DFT results

formula  space group  method  remark  E_form [eV atom⁻¹]  measured
Mn4CuAl5  P4/mmm  GGA-PBEsol  -  -0.24  -
ordered Sc₀.₂Ga₀.₈N  Pmn2₁  r²SCAN  -  -0.90  -
C₂₄H₂₆CuO₄  P1̄  r²SCAN+rVV10  -  -0.18  -
NiPdSiSr  R3m  GGA-PBEsol  -  -0.59  -
Au₆Ca₂Cu  P3̄m1  r²SCAN  -  -0.52  -
Pb3MnBr8  C222  r²SCAN+U+rVV10  -  -1.05  -
EuB5O7F3  Cmc21  r²SCAN  -  -2.92  -
CuHfZnZr  F4̄3m  r²SCAN  -  -0.16  -
Cr₃InMn₂Se₈  R3̄m  r²SCAN  -  -0.85  -
CsLaPo₂  R3̄m  r²SCAN+rVV10  -  -1.50  -
CuZnTe2  I-42d  r²SCAN+rVV10  -  -0.25  -
ordered Mg₀.₅Hg₀.₅GeAs₁.₅P₀.₅  P1  r²SCAN  -  -0.19  -
marshite (CuI)  -  r²SCANh  -  -0.30  formation enthalpy = -67.8 kJ/mol (marshite, 298 K)
AgBa₂PuS₅  Cmc2₁  r²SCAN+rVV10  -  -1.70  -
BaGeIn₂Mg  Imm2  r²SCAN  -  -0.47  -
HfTaO4  I41md  OFR2  doubtful: it includes the strain energy of another functional's geometry  -3.09  -
Cd2GeO4  Imma  HSE  -  -1.31  -
O₉Sn₃W₂  P1̄  r²SCAN  -  -1.88  -
In₂Pd₈Te  P4/mmm  r²SCAN  -  -0.47  -
AlScZr₄  Cmmm  r²SCAN  -  -0.16  -
ordered Hg₀.₅Cd₀.₅S₀.₅Te₀.₅  R3m  DFT-LDA  -  -0.33  -
Mg4Nb2O9  P-3c1  B3LYP  -  -3.05  formation enthalpy = -4424 kJ/mol (powder, DSC heat of reaction of MgO with Nb2O5)
Fe₃Rh₄Sc  P4/mmm  r²SCAN  -  -0.41  -
CoMn₆Ru  Cmmm  r²SCAN  -  -0.14  -
orthorhombic GePt  -  PET-OMAD-S (machine-learned potential)  -  -0.51  formation enthalpy = -91 kJ/mol, or -0.47 eV per atom (by direct synthesis calorimetry)
O₁₂P₄Sn  C2/c  r²SCAN  -  -2.16  -
Zr3Nb2Ga3  P63/mcm  r²SCAN  -  -0.57  -
Mg₂O₄Ti  Pbam  GGA-PBEsol  -  -2.90  Mg2O4Ti (Fd-3m): formation enthalpy = -2164 kJ/mol (298 K)
ordered K₀.₅Na₁.₅PaSe₃  C2/m  r²SCAN+rVV10  -  -1.54  -
Fe₂O₆U  P3̄1m  r²SCAN+U  -  -2.40  -
AlPtSc₄  F4̄3m  r²SCAN  -  -0.70  -
Ca₂Ga₄PdZn₃  P4̄m2  r²SCAN  -  -0.47  -